DFT results

trigonal Pd2Bi2Te5 in P-3m1, trigonal
functional: r2SCAN
average volume per atom: 27.3 Å^3/atom

rocksaline MoMgN2
functional: WC
calculated minimum direct energy gap: 1.648 eV

titanium Σ7(21-30) grain boundary co-doped with fluorine and yttrium
functional: VASP (PBEsol)
boundary energy σ_GB: -0.307 J/m²
solute segregation energy ΔE_seg: -0.938 eV per solute
expansion normal to the grain boundary: 1.05 Å

6H-rubidium magnesium trichloride
functional: r²SCAN+rVV10
average volume per atom: 25.0 Å^3/atom
experiment: volume 25.54 Å³/atom (diffraction)

monoclinic Y2CaTe4 in P2/m, monoclinic
functional: r²SCAN+rVV10, with polar phonons by Feynman's polaron
electron large-polaron effective mass: 0.470 m₀

tetragonal YTlSe2 in I4/mcm, tetragonal
functional: vdW-DF2
remark: doubtful
orientationally averaged effective hole mass (harmonic average): 0.673 m₀

FeCoBeP in P4/nmm
functional: PBE
G: 128 GPa
tensile modulus: 327 GPa

chalcopyrite AlInAs2
functional: r²SCAN+rVV10
average volume per atom: 25.2 Å^3/atom

trigonal SnSi3 in P3m1, trigonal, -1.6% biaxial strain in the (0001) plane
functional: r2SCAN
total energy per atom referenced to zero strain: 7.167 meV atom⁻¹
mean biaxial stress (tension positive): -3.123 GPa

rhombohedral Au3Pt3Lu2 in R-3m, rhombohedral
functional: r2SCAN
G: 32 GPa
tensile modulus: 90 GPa

rock-salt PbTe in Fm-3m
functional: r2SCAN
longitudinal acoustic velocity (polycrystalline average): 3.143 km/s
polycrystalline transverse sound velocity: 1.823 km/s
Debye temperature (elastic): 184.6 K
experiment: longitudinal speed of sound 2900 m/s (NaCl type), transverse speed of sound 1610 m/s, or 1.61 km/s (300 K, ultrasonic pulse-echo), Debye temperature 127 K (NaCl type, 298 K, diffraction, X-ray Debye-Waller factors)

InGaN2 in R-3m
functional: PBEsol
bulk elastic modulus: 201 GPa

tetragonal Mn2BeCs2Se4 in P4_2/nnm, tetragonal
functional: HSE06
calculated electronic band gap: 3.30 eV

InSb, (110) film, about 9 Å thick, with Bi for the outermost Sb
functional: HSE06@PBE
calculated minimum direct energy gap: 0.990 eV

tetragonal Ga2LiSbSe2 in I-4m2, tetragonal
functional: HSE06
calculated electronic band gap: 0.87 eV

tetragonal silver zinc phosphate in I-4, tetragonal
functional: HSE06
calculated electronic band gap: 3.52 eV

monoclinic Mn2KSbSe in C2/m, monoclinic
functional: r²SCAN+rVV10
magnetic moment: 0.00 μ_B/atom

Ti2N2O in Cc
functional: MACE-MPA-0 (machine-learned potential)
enthalpy of formation: -1.92 eV per atom

CsPbI3 in Cmcm
functional: r²SCAN+rVV10
enthalpy of formation: -1.18 eV per atom
experiment: CsPbI3 (Pnma): formation enthalpy -538.9 kJ/mol (solution calorimetry in DMSO)

tetragonal Ni8CO in P4/mmm, tetragonal, +1% uniaxial strain along [001]
functional: PBEsol
magnetic moment: 0.24 μ_B/atom

orthorhombic LaCaLiSe3 in Cmcm, orthorhombic
functional: r²SCAN+rVV10
ρ: 4.48 g/cm^3
cohesive energy (E_coh): 4.77 eV per atom

hexagonal Zr3Sc7Si6 in P-62m, hexagonal
functional: r2SCAN
magnetic moment: 0.00 μ_B/atom

rhombohedral LuTlSe2 in R-3m, rhombohedral, compare: mixture
functional: PBEsol
V_PBEsol: 26.77 Å^3/atom
E_f (PBEsol): -1.306 eV per atom

orthorhombic Ni3Y2B6 in Cmmm, orthorhombic
functional: PBE
G: 136 GPa
tensile modulus: 328 GPa

rhombohedral NaSbTe2 in R-3m, rhombohedral
functional: PBEsol
enthalpy of formation: -0.44 eV per atom

trigonal ZrHf3Se8 in P-3m1, trigonal, sheet, 2 layers
functional: PBE+D3(BJ)
energy of cleavage: 0.45 J/m²

LiInPCl in R3m
functional: GW (G₀W₀@PBE)
calculated electronic band gap: 1.71 eV

MnF4 in I41/a
functional: HSE06
average volume per atom: 13.2 Å^3/atom

AgOCN in P21/m
functional: optB86b-vdW
magnetic moment: 0.00 μ_B/atom

rhombohedral Bi2PoSe2 in R-3m, rhombohedral
functional: r²SCAN+D4
magnetic moment: 0.00 μ_B/atom

orthorhombic SnMn2S4 in Cmmm, orthorhombic
functional: HSE06
maximum atom-resolved spin moment: 4.403 Bohr magnetons

monoclinic HfGeSi4N8 in Pm, monoclinic
functional: PBEsol
average volume per atom: 11.7 Å^3/atom